Task: estimate the DFT-PBEsol result for Zr8LiPdAg2 (I4/mmm) (+3% shear strain between [100] and [001]) (remark: without LO-TO splitting).
Answer: highest optical phonon frequency at Γ 418 cm-1

Task: estimate the DFT-r2SCAN result for hafnium pyrophosphate (HfP2O7) (P21/c, No. 14) (remark: without LO-TO splitting).
Answer: highest optical phonon frequency at Γ 1277 cm-1

Task: estimate the DFT-PBEsol result for CaRhAl (P-62m, No. 189) (remark: without LO-TO splitting).
Answer: highest optical phonon frequency at Γ 330 cm-1

Task: estimate the PET-MAD-S 1.6+D3(BJ) (machine-learned potential) result for Li2MgF4 (Cmmm, No. 65) (remark: without LO-TO splitting).
Answer: highest optical phonon frequency at Γ 585 cm-1

Q: What does DFT-r2SCAN give for kesterite Ag2ZnGeS4 (I-4, No. 82) (remark: without LO-TO splitting)?
A: The highest optical phonon frequency at Γ is 372 cm-1.

Task: estimate the r2SCAN+U result for manganese sulfate (MnSO4) (Cmcm, No. 63) (remark: without LO-TO splitting).
Answer: highest optical phonon frequency at Γ 1240 cm-1

Task: estimate the PET-MAD-S 1.6 (machine-learned potential) result for ZrTiCo2Cu2In2 (P-4m2, No. 115) (biaxially strained by -1.6% in the (110) plane) (remark: without LO-TO splitting).
Answer: highest optical phonon frequency at Γ 241 cm-1

Task: estimate the MACE-MPA-0 (machine-learned potential) result for NaCd2GaO4 (I-42m, No. 121) (remark: without LO-TO splitting).
Answer: highest optical phonon frequency at Γ 589 cm-1

Q: What does PET-OMat-S (machine-learned potential) give for In3As2 (R-3m, No. 166) (remark: without LO-TO splitting)?
A: The highest optical phonon frequency at Γ is 119 cm-1.

Q: What does DFT-r2SCAN give for Zn2PtO4 (Imma, No. 74) (remark: without LO-TO splitting)?
A: The highest optical phonon frequency at Γ is 632 cm-1.

Q: What does DFT-r2SCAN give for D022 VPt3 (I4/mmm, No. 139) (remark: without LO-TO splitting)?
A: The highest optical phonon frequency at Γ is 187 cm-1.

Task: estimate the r2SCAN+D3(BJ) result for antifluorite lithium telluride (biaxially strained by -0.5% in the (001) plane) (remark: without LO-TO splitting).
Answer: highest optical phonon frequency at Γ 319 cm-1

Task: estimate the DFT-PBEsol result for MgZr3As (Pm-3m, No. 221) (remark: without LO-TO splitting).
Answer: highest optical phonon frequency at Γ 393 cm-1

Task: estimate the DFT-PBEsol result for CaMg3O4 (Cmmm, No. 65) (remark: without LO-TO splitting).
Answer: highest optical phonon frequency at Γ 573 cm-1

Task: estimate the r2SCAN+U result for ZnFeGaO4 (Imma) (remark: without LO-TO splitting).
Answer: highest optical phonon frequency at Γ 683 cm-1

Task: estimate the DFT-HSE06 result for silver indium telluride (AgInTe2) (I-42d, No. 122) (0.5 GPa) (remark: without LO-TO splitting).
Answer: highest optical phonon frequency at Γ 168 cm-1
When AgInTe2 (I-42d) at ambient pressure is measured, the highest zone-centre phonon is 168 cm⁻¹ (far-infrared reflectivity).

Q: What does rVV10 give for ZrSn3SSe7 (P3m1, No. 156) (remark: without LO-TO splitting)?
A: The highest optical phonon frequency at Γ is 286 cm-1.

Q: What does PET-OMat-S (machine-learned potential) give for Sr2YScNi4Zn2 (C222) (remark: without LO-TO splitting)?
A: The highest optical phonon frequency at Γ is 213 cm-1.

Task: estimate the DFT (LDA) result for Ca2CdO3 (Immm, No. 71) (remark: without LO-TO splitting).
Answer: highest optical phonon frequency at Γ 746 cm-1

Q: What does DFT-r2SCAN give for In5GaP5As (P3m1, No. 156) (biaxially strained by +2% in the (11-20) plane) (remark: without LO-TO splitting)?
A: The highest optical phonon frequency at Γ is 347 cm-1.

Task: estimate the DFT-r2SCAN result for BaInN (P4/nmm) (remark: without LO-TO splitting).
Answer: highest optical phonon frequency at Γ 573 cm-1

Task: estimate the r2SCAN+rVV10 result for Sr2SnTe2S2 (P21/m, No. 11) (remark: has imaginary modes; without LO-TO splitting).
Answer: highest optical phonon frequency at Γ 355 cm-1

Q: What does DFT-r2SCAN give for MgCd3S4 (P-43m) (-2.4% biaxial strain in the (001) plane, other dimensions held) (remark: without LO-TO splitting)?
A: The highest optical phonon frequency at Γ is 366 cm-1.

Task: estimate the PET-OMAD-S (machine-learned potential) result for Y2ZrScP2 (Immm, No. 71) (biaxially strained by -1.6% in the (001) plane) (remark: without LO-TO splitting).
Answer: highest optical phonon frequency at Γ 280 cm-1

Task: estimate the DFT-r2SCAN result for AgCuIn (I4mm, No. 107) (biaxially strained by -1.5% in the (100) plane) (remark: without LO-TO splitting).
Answer: highest optical phonon frequency at Γ 155 cm-1

Q: What does r2SCAN+rVV10 give for RbCeTe2 (R-3m) (remark: without LO-TO splitting)?
A: The highest optical phonon frequency at Γ is 145 cm-1.

Task: estimate the DFT-PBEsol result for ScZnAsO (R-3m, No. 166) (remark: without LO-TO splitting).
Answer: highest optical phonon frequency at Γ 524 cm-1

Q: What does DFT-r2SCAN give for zavaritskite (BiOF) (P4/nmm) (remark: without LO-TO splitting)?
A: The highest optical phonon frequency at Γ is 476 cm-1.

Task: estimate the DFT-r2SCAN result for GaMoO4F (P4/nmm, No. 129) (remark: has imaginary modes; without LO-TO splitting).
Answer: highest optical phonon frequency at Γ 999 cm-1

Q: What does DFT-PBEsol give for Hf4FeNi (P4/mmm, No. 123) (remark: without LO-TO splitting)?
A: The highest optical phonon frequency at Γ is 176 cm-1.

Task: estimate the MACE-MPA-0 (machine-learned potential) result for In2BNP2 (Cm) (remark: without LO-TO splitting).
Answer: highest optical phonon frequency at Γ 653 cm-1

Task: estimate the DFT-r2SCAN result for InAlPAs (Pmm2) (+1.5% uniaxial strain along [001], other dimensions held) (remark: without LO-TO splitting).
Answer: highest optical phonon frequency at Γ 409 cm-1